Calculated properties

| compound | symmetry | case | measured | functional | remark | result |
|---|---|---|---|---|---|---|
| P-62m Pd2Si(10-10) on P43212 Y2Ge2O7(100) | - | - | - | r2SCAN+rVV10 | this method failed a lab check: work of separation | work of separation (WoS) 1.35 J m-2 |
| LiO₂Cl | P4₂/ncm, No. 138 | 2D slab, number of layers: 2 | - | HSE06+D3 | - | cleaving energy 0.25 J m-2 |
| nickel germanide | P-62m, No. 189 | - | - | DFT (r2SCAN) | - | calculated density 7.83 g/cm³; energy relative to the most stable decomposition products 95 meV atom⁻¹; cohesive energy per atom 4.43 eV/atom; total density of states (TDOS) at EF 0.59 per eV per atom |
| AlGaLa₂ | P2₁/m, No. 11 | - | - | DFT (r2SCAN) | - | Js 0.035 T; spin polarization at the Fermi level 40 % |
| TaSi₂ on top of CdTe(001) | - | - | - | r2SCAN with HSE06 band edges | this method failed a lab check: a barrier's change between two contacts on one III–V crystal; this method failed a lab check: a barrier's change between two nitrides or other such compounds on Si or Ge | Schottky barrier height for electrons 0.54 eV; Schottky barrier height for holes 0.70 eV |
| Cs2MnVBr6 | Fm-3m | - | - | r2SCAN+U+rVV10 | - | magnetization M 0.80 μB/atom |
| Sc₂EuTe₄ | P2/m, No. 10 | - | - | r2SCAN+rVV10 | - | formation energy -1.57 eV/atom |
| KNa2O(OH) | I4mm | F on O's site, site 2a at 0 0 0.36, in the growth that favours it most | - | r2SCAN with HSE06 band edges | - | formation energy for EF in the middle of the band gap 0.03 eV |
| Ag₆SrF₈ | R-3, No. 148 | - | - | PET-MAD-S 1.6 (machine-learned potential) | - | formation energy -1.74 eV/atom |
| HgYRbO₃ | P2₁/m, No. 11 | - | - | r2SCAN shifted to the HSE06 gap | - | refractive index extrapolated to infinite wavelength 1.90; ε_inf 3.62; index of refraction n for 589 nm light 1.95; long-wavelength refractive-index anisotropy 0.264; double refraction for 589 nm light 0.301; Abbe value 24 |
| AgYSrS₃ | P2₁/m, No. 11 | - | - | DFT (r2SCAN) | - | electron effective mass m* 0.51 m₀ |
| PtCo₃ | Imm2, No. 44 | - | - | DFT (r2SCAN) | - | DOS at EF with SOC 0.79 per eV per atom; cohesion energy calculated with SO coupling 4.79 eV/atom |
| CH₃Cl₃Sn | Pnma, No. 62 | - | a = 6.411, b = 9.564, c = 10.637 Å (293 K, diffraction, on the paper's own axes) | r2SCAN+D3(BJ) | - | cell parameter a 6.341 Å; b-axis lattice constant 9.591 Å; c-axis lattice parameter 10.26 Å; calculated density 2.556 g/cm³; avg. NN distance rNN 1.685 Å; minimum first-shell coordination distance d_min of C 1.085 Å |
| ferric titanate | C2/c, No. 15 | - | density = 4.81 g/cm³ (monoclinic, V3O5 type, single crystal, directly measured density, not X-ray) | r2SCAN+U | - | calculated density 4.74 g/cm³; energy relative to the most stable decomposition products 32 meV atom⁻¹ |
| LuBrI₂ | P2₁/m, No. 11 | - | - | rVV10 | - | volume 36.4 Å³/atom |
| In2AlGaN3Sb | Cm | - | - | DFT (LDA) | doubtful | DOS near EF (about ±0.2 eV) 0.263 states/eV per atom |